DFT results

| Formula | Space group | System | Functional | Result | measured |
|---|---|---|---|---|---|
| rock-salt LiCl | No. 225 | - | LDA | average linear thermal expansion coefficient at 300 K 36.09 ppm/°C; average Grüneisen parameter at 300 K 1.804; CP(T = 300 K) 48.04 J/(mol K); S(298.15 K) 54.70 J/(mol K) | linear thermal expansion coefficient 44.7 10⁻⁶/K (NaCl structure, 288 K, X-ray), Grüneisen parameter 1.821 (rock salt, 295 K), heat capacity 47.99 J/(mol K) (298 K), standard entropy 59.3 J/(mol K) (powder, 298.15 K, low-temperature calorimetry) |
| frankdicksonite (BaF₂) | - | at 12 GPa | PBEsol | wavenumber of the lowest-lying optical phonon at the Brillouin zone centre (negative if imaginary) 254.5 cm⁻¹; average linear thermal expansion coefficient at 300 K 7.278 ppm/°C; average Grüneisen parameter at 300 K 1.143; CP(T = 300 K) 67.44 J/(mol K); S(298.15 K) 82.14 J/(mol K) | BaF2 (Fm-3m) at ambient pressure: Grüneisen parameter 1.8 (298 K), standard entropy 23.03 cal/(mol K) (298 K); BaF2 (fluorite, Fm-3m) at ambient pressure: heat capacity 71.21 J/(mol K) (298 K) |
| TaNiH2 | Cmcm | element: H | a learned potential, harmonic, at constant volume, on a structure that the potential relaxed and DFT didn't | harmonic heat capacity at 298 K by a learned potential 51.2 J/(mol K) | - |
| CdHgSe₂ | No. 115 | - | LDA | average linear thermal expansion coefficient at 300 K 1.960 ppm/°C; average Grüneisen parameter at 300 K 0.236; CP(T = 300 K) 96.44 J/(mol K); S(298.15 K) 182.20 J/(mol K) | - |